* alpha-BiFeO3, -3% biaxial strain parallel to (0001): r²SCAN volume 12.0 Å³/atom; vs observed: unstrained BiFeO3 (R3c): volume 12.48 Å³/atom (diffraction)
* SrCa2Mg6Sb6 [P-31m]: PBEsol volume 28.5 Å³/atom
* Ag13Al2 [P-1]: r²SCAN volume 17.0 Å³/atom
* Na2Se2O7 [P-1]: r²SCAN volume 14.0 Å³/atom
* ordered In0.5Al0.25Ga0.25As0.5Sb0.5 [Pm], -1.5% biaxial strain parallel to (001): PBEsol volume 27.9 Å³/atom
* Zn2Sn2As3N [C2]: r2SCAN+rVV10 volume 21.4 Å³/atom
* Bi2MnHfS6 [Pbcn]: r2SCAN+rVV10 volume 22.0 Å³/atom
* Ta6CSb [R-3]: r²SCAN volume 17.0 Å³/atom
* TlAlPo2 [I4/mcm], +1.5% biaxial strain in the (001) plane: rSCAN volume 34.9 Å³/atom
* wurtzite InN [P6_3mc], under uniaxial strain of +3% in the [1-100] direction: MS2 volume 15.8 Å³/atom; vs observed: unstrained InN (P63mc): volume 15.39 Å³/atom (diffraction)
* MgNi2P [Cmcm]: r²SCAN volume 12.8 Å³/atom
* LiNpF6 [C2/m]: r2SCAN+U volume 15.4 Å³/atom
* TiFeCo2 [P4/mmm]: r²SCAN volume 12.3 Å³/atom
* SrNb8O14 [Pbam]: r²SCAN volume 12.3 Å³/atom; vs observed: volume 12.34 Å³/atom (diffraction)
* YMg2Zn9 [R-3m]: r²SCAN volume 16.3 Å³/atom
* C4H14N2O10S2V [P-1]: r2SCAN+U+rVV10 volume 9.1 Å³/atom